Computed values

formula & space group & case & expt. & theory & remark & result \\
\hline
wurtzite ZnTe & P63mc & +2.25% shear strain between [0001] and [1-100] & unstrained ZnTe (F-43m): thermal conductivity = 13.21 W/(m K) (295 K, photopyroelectric diffusivity and effusivity), thermal conductivity = 18 W/(m K) (300 K) & DFT (PBEsol) & - & lowest zone-centre optic mode frequency (negative when imaginary) 42.19 1/cm; Tr(κ$_{L}$)/3 at room temperature 17.08 W m-1 K-1; lattice contribution to the thermal conductivity normal to the c axis at room temperature 17.08 W m-1 K-1; lattice thermal conductivity κ$_{L}$ along c at room temperature 17.09 W m-1 K-1; orientation-averaged phonon thermal conductivity at room temperature for isotopically pure material 17.70 W m-1 K-1 \\
Na$_{2}$MoO$_{2}$Se$_{2}$ & C2/c & - & - & HSE06 hybrid DFT & doubtful: it relaxed to a cell whose proportions differ from the given one's by over 8% & lowest zone-centre optic mode frequency (negative when imaginary) 37.50 1/cm \\
Te$_{2}$As$_{2}$S & R-3m & - & - & rVV10 & - & lowest zone-centre optic mode frequency (negative when imaginary) 39.59 1/cm \\
Cd$_{3}$BeS$_{3}$Se & P4/mmm & - & - & PET-MAD-S 1.6 (machine-learned potential) & - & lowest zone-centre optic mode frequency (negative when imaginary) -401.2 1/cm \\
WSTe & R3m & - & - & SevenNet-0+D3(BJ) (machine-learned potential) & - & lowest zone-centre optic mode frequency (negative when imaginary) 24.70 1/cm \\
CsScS2 & P63/mmc & - & - & PET-MAD-S 1.6 (machine-learned potential) & - & lowest zone-centre optic mode frequency (negative when imaginary) 46.35 1/cm \\
HgZn$_{5}$Te$_{6}$ & C222 & - & - & r2SCAN meta-GGA & - & lowest zone-centre optic mode frequency (negative when imaginary) 33.92 1/cm; Tr(κ$_{L}$)/3 at room temperature 3.719 W m-1 K-1; orientation-averaged phonon thermal conductivity at room temperature for isotopically pure material 3.781 W m-1 K-1 \\
LiZrSe$_{2}$ & P-3m1 & ε_[0001] = -0.75%, uniaxial & - & MACE-MPA-0 (machine-learned potential) & - & lowest zone-centre optic mode frequency (negative when imaginary) 129.0 1/cm \\
Ti$_{2}$TaGe$_{3}$ & Pmmm & - & - & HSE12s & - & lowest zone-centre optic mode frequency (negative when imaginary) -102.1 1/cm \\
Nb$_{2}$TiSiC$_{4}$ & P3m1 & - & - & HSE06 hybrid DFT & - & lowest zone-centre optic mode frequency (negative when imaginary) 87.92 1/cm \\
AlHf$_{2}$Ti & P4/mmm & keeping the HgHf$_{2}$Ti lattice & - & HSE06 hybrid DFT & - & lowest zone-centre optic mode frequency (negative when imaginary) 85.14 1/cm \\
cubic antiperovskite Sr$_{3}$PbO & - & - & - & r2SCAN meta-GGA & - & lowest zone-centre optic mode frequency (negative when imaginary) 67.17 1/cm \\
PbMnC$_{2}$O$_{6}$ & R-3m & - & - & SevenNet-l3i5 (machine-learned potential) & - & lowest zone-centre optic mode frequency (negative when imaginary) -166.7 1/cm \\
Zn$_{2}$Cu & P4/nmm & ε$_{biax}$ = -1.2% in the (001) plane & - & r2SCAN meta-GGA & - & lowest zone-centre optic mode frequency (negative when imaginary) 79.65 1/cm \\
CdNi$_{2}$Al & P4/mmm & - & - & HSE06 hybrid DFT & - & lowest zone-centre optic mode frequency (negative when imaginary) 116.7 1/cm \\
RhAlCl6 & C2 & - & - & SevenNet-0+D3(BJ) (machine-learned potential) & - & lowest zone-centre optic mode frequency (negative when imaginary) 98.47 1/cm \\
Sr$_{2}$MnO$_{2}$F$_{2}$ & I4/mmm & keeping the Sr$_{2}$CuO$_{2}$F$_{2}$ lattice & - & DFT (PBEsol) & - & lowest zone-centre optic mode frequency (negative when imaginary) 122.8 1/cm \\
indium arsenide & P4/nmm & - & - & r2SCAN+D3(BJ) & - & lowest zone-centre optic mode frequency (negative when imaginary) 57.92 1/cm \\
LuZrTi2P2 & I4mm & -0.75% biaxial strain in the (001) plane & - & MACE-MPA-0 (machine-learned potential) & - & lowest zone-centre optic mode frequency (negative when imaginary) 119.8 1/cm \\
Pd5Sn & C2 & - & - & DFT (PBEsol) & doubtful: it relaxed to a cell whose proportions differ from the given one's by over 8% & lowest zone-centre optic mode frequency (negative when imaginary) 73.80 1/cm \\
Ba2Ir2CoRhB4 & C222 & - & - & r2SCAN meta-GGA & - & lowest zone-centre optic mode frequency (negative when imaginary) 78.60 1/cm \\
Sn$_{5}$S$_{2}$Te$_{3}$ & Cm & - & - & r2SCAN meta-GGA & - & lowest zone-centre optic mode frequency (negative when imaginary) 20.12 1/cm \\
Mg$_{4}$La$_{5}$Al & P4/mmm & - & - & PET-OMat-S (machine-learned potential) & - & lowest zone-centre optic mode frequency (negative when imaginary) 43.15 1/cm \\
MgMoN2 & P63/mmc & +2.25% shear strain between [0001] and [11-20] & - & DFT (PBEsol) & - & lowest zone-centre optic mode frequency (negative when imaginary) 121.5 1/cm; mean electronic dielectric constant ε$_{∞}$ 11.46; long-wavelength index of refraction (isotropic average) 3.386 \\
KTlGe$_{2}$H$_{6}$ & Pm & - & - & PET-OMat-S (machine-learned potential) & - & lowest zone-centre optic mode frequency (negative when imaginary) 33.34 1/cm \\
ZnBiI & Cmcm & ε_[001] = -0.8%, uniaxial & - & r2SCAN+D3(BJ) & - & lowest zone-centre optic mode frequency (negative when imaginary) 12.60 1/cm \\
Y$_{4}$Au$_{3}$Li & P4/mmm & - & - & r2SCAN meta-GGA & - & lowest zone-centre optic mode frequency (negative when imaginary) 37.44 1/cm \\
MgZn5O6 & C222 & - & - & DFT (PBEsol) & - & lowest zone-centre optic mode frequency (negative when imaginary) 114.0 1/cm; Tr(κ$_{L}$)/3 at room temperature 28.75 W m-1 K-1; orientation-averaged phonon thermal conductivity at room temperature for isotopically pure material 30.99 W m-1 K-1 \\
Ca$_{2}$SnF$_{8}$ & C2/m & keeping the Sr$_{2}$SnF$_{8}$ lattice & - & HSE06 hybrid DFT & - & lowest zone-centre optic mode frequency (negative when imaginary) 79.13 1/cm \\
Rb$_{2}$MnI$_{6}$ & Fm-3m & - & - & SevenNet-l3i5 (machine-learned potential) & - & lowest zone-centre optic mode frequency (negative when imaginary) 18.54 1/cm \\
Mg$_{2}$NbAg$_{3}$ & P4/mmm & - & - & MACE-MPA-0 (machine-learned potential) & - & lowest zone-centre optic mode frequency (negative when imaginary) 59.64 1/cm \\
Zn$_{2}$Hg$_{4}$Se$_{3}$S$_{3}$ & P1 & - & - & r2SCAN meta-GGA & - & lowest zone-centre optic mode frequency (negative when imaginary) 23.42 1/cm \\